{"formula": "MgS₅SeZn₅", "sg": "P3m1", "xc": "CAM-B3LYP", "calculated direct band gap [eV]": 5.582}
{"formula": "ordered MgS₀.₄Te₀.₆", "sg": "I4̄m2", "case": "[110], [001] shear strain component = +5.4%", "xc": "r2SCAN+D3(BJ)", "calculated direct band gap [eV]": 2.904}
{"formula": "2H-chromium disulfide", "case": "[112̄0], [0001] shear strain component = +3.6%", "xc": "rVV10", "calculated direct band gap [eV]": 0.869}
{"formula": "AsB₃N₂", "sg": "I4̄m2", "case": "uniaxially strained by -2.4% along [001]", "xc": "DFT (PBEsol)", "calculated direct band gap [eV]": 0.885}
{"formula": "lutetium sesquisulfide (Lu₂S₃)", "sg": "R3̄m", "xc": "r2SCAN+D3(BJ)", "calculated direct band gap [eV]": 2.932}
{"formula": "HfS₉SeSn₄", "sg": "Cm", "case": "two-dimensional crystal, layer count 2", "xc": "DFT-LDA", "calculated direct band gap [eV]": 0.801}
{"formula": "HgS₄TeZn₄", "sg": "Cm", "xc": "MS1", "calculated direct band gap [eV]": 0.580}
{"formula": "Bi3SbO2S4", "sg": "Cm", "case": "at 4.5 GPa", "xc": "DFT (r2SCAN)", "calculated direct band gap [eV]": 1.370}
{"formula": "Al₂GaN₃", "sg": "Immm", "case": "under biaxial strain of +1.5% in the (010) plane, other dimensions fixed", "xc": "HSEsol", "calculated direct band gap [eV]": 3.842, "expt.": "Al2GaN3 (alloy, P63mc): band gap 4.87 eV (film, optical transmittance and reflectance)"}
{"formula": "BiGe₂SbTe₅", "sg": "Cm", "xc": "rSCAN", "calculated direct band gap [eV]": 0.307}
{"formula": "ordered CdS₀.₇₅Se₀.₂₅", "sg": "Pm", "case": "[100], [001] shear strain component = +3%", "xc": "Hartree-Fock", "calculated direct band gap [eV]": 8.093}
{"formula": "Ag₃C₆CdKN₆", "sg": "P312", "case": "(0001) biaxial strain, ε = +1%", "xc": "hybrid DFT (HSE06)", "calculated direct band gap [eV]": 3.545}
{"formula": "YSI", "sg": "Pmmn", "xc": "SCAN+rVV10", "calculated direct band gap [eV]": 3.027}
{"formula": "Zn4Si3GeN8", "sg": "P1", "case": "at 3 GPa", "xc": "hybrid DFT (HSE06)", "calculated direct band gap [eV]": 4.735}
{"formula": "Ca2Ge", "sg": "Fm-3m", "case": "+0.75% biaxial strain in the (001) plane", "xc": "DFT (r2SCAN)", "calculated direct band gap [eV]": 0.812}
{"formula": "CdO₆Sr₄Zn", "sg": "C2/m", "xc": "vdW-DF-cx", "calculated direct band gap [eV]": 0.985}
{"formula": "BrCl₂NbO", "sg": "C2/m", "case": "external pressure of 8 GPa", "xc": "DD-r2SCANH", "calculated direct band gap [eV]": 3.307}
{"formula": "O₆SbTeTl", "sg": "P312", "case": "(0001) biaxial strain, ε = +2%", "xc": "hybrid DFT (HSE06)", "calculated direct band gap [eV]": 2.668}
{"formula": "AlBInSb₃", "sg": "Imm2", "xc": "hybrid DFT (HSE06)", "remark": "doubtful", "calculated direct band gap [eV]": 0.233}
{"formula": "Ba2LuTaO6", "sg": "Fm-3m", "xc": "HISS+SOC", "calculated direct band gap [eV]": 5.823}
{"formula": "NNbO₂Sr", "sg": "Ima2", "xc": "evGW@r2SCAN", "calculated direct band gap [eV]": 3.353, "expt.": "NNbO2Sr (perovskite, I4/mcm): band gap 1.8 eV (powder, UV-vis diffuse reflectance spectroscopy)"}
{"formula": "sodium metaborate (NaBO₂)", "sg": "I4̄2d", "xc": "hybrid DFT (HSE06)", "calculated direct band gap [eV]": 8.429}
{"formula": "BaP₂Zn₂", "sg": "P3̄m1", "xc": "HSE06@PBE", "calculated direct band gap [eV]": 1.630}
{"formula": "Ag₂CdGeSeTe₃", "sg": "Cm", "xc": "hybrid DFT (HSE06)", "calculated direct band gap [eV]": 0.576, "orientationally averaged effective hole mass (harmonic average) [m_e]": 0.192}